Calculated properties

When tetragonal Co4AgCu3 (I4/mmm) (uniaxial strain ∥ [001]: +2.4%) is calculated with r2SCAN+rVV10, the theoretical electronic band gap is 0.0 eV. When hexagonal TlTaS3 (P6_3mc) is calculated with HSE06, the theoretical electronic band gap is 0.7 eV. As measured, TlTaS3 (Pnma) has an optical gap of 0.78 eV (at an unstated temperature). We ran evGW0 on rhombohedral CaSnN2 (R-3m) and found that its theoretical electronic band gap is 2.9 eV. When it is measured, the band gap is 2.3 eV (UV-vis diffuse reflectance). We ran rev-vdW-DF2 on tetragonal CsAuCl3 (P4/mbm) and found that its theoretical electronic band gap is 0.0 eV. When tetragonal PbHBr (P4/nmm) is calculated with r2SCAN+rVV10, the theoretical electronic band gap is 1.7 eV. We ran revPBE on hexagonal TiC (P-6m2) and found that its theoretical electronic band gap is 0.0 eV. When Ba4Sb2IBr (R-3m) (start: HSE06) is calculated with GW (G0W0 from HSE06), the theoretical electronic band gap is 2.1 eV. We ran PBE on rhombohedral ordered Sc0.5Ga0.5N (R3m) and found that its theoretical electronic band gap is 2.3 eV. We ran r2SCANh on Mg4N2Se (R-3m) and found that its theoretical electronic band gap is 1.8 eV. When rhombohedral HgCl (R3m) is calculated with HSE06+D3, the theoretical electronic band gap is 2.3 eV. When HgCl (I4/mmm) is measured, the band gap is 3.5 eV. We ran r2SCAN+rVV10 on tetragonal KMg2InCl6 (P4/mmm) and found that its theoretical electronic band gap is 4.4 eV. We ran LDA on cubic HgF2 (Fm-3m) and found that its theoretical electronic band gap is 0.8 eV. We ran HSE06 on orthorhombic ZnUO4 (Imma) and found that its theoretical electronic band gap is 3.7 eV. When B1 RbH (-3% (001) biaxial strain) is calculated with HSE06, the theoretical electronic band gap is 3.9 eV. In the lab, unstrained RbH (Fm-3m) shows an optical gap of 4.91 eV (at an unstated temperature, by optical transmission). When scheelite-type KTcO4 (at 3 GPa) is calculated with r²SCAN, the theoretical electronic band gap is 3.6 eV. When orthorhombic Ta3NbSiTe4 (Pbam) is calculated with HSE06, the theoretical electronic band gap is 0.0 eV. When monoclinic CsAg2ICl2 (P2_1/m) is calculated with r2SCAN+rVV10, the theoretical electronic band gap is 2.6 eV. When trigonal KLaHg2Se4 (P-3m1) is calculated with r2SCAN+rVV10, the theoretical electronic band gap is 0.6 eV. We ran LDA on tetragonal Al2BAs3 (I-4m2) and found that its theoretical electronic band gap is 0.6 eV. We ran HSE06 on orthorhombic Cs2Pt3As4 (Fmmm) and found that its theoretical electronic band gap is 0.0 eV. When triclinic Na5LiSi2O7 (P1) is calculated with HSE06, the theoretical electronic band gap is 5.4 eV. We ran PBE0 on NaCl-type CaS (+0.75% (001) biaxial strain) and found that its theoretical electronic band gap is 4.3 eV. As measured, unstrained CaS (Fm-3m) has a band gap of 4.41 eV. We ran r²SCAN on orthorhombic PtGeS (Pca2_1) and found that its theoretical electronic band gap is 1.0 eV. We ran LDA (VWN) on orthorhombic MoB and found that its theoretical electronic band gap is 0.0 eV. As measured, it has a band gap of 0 eV (β, metallic, no gap).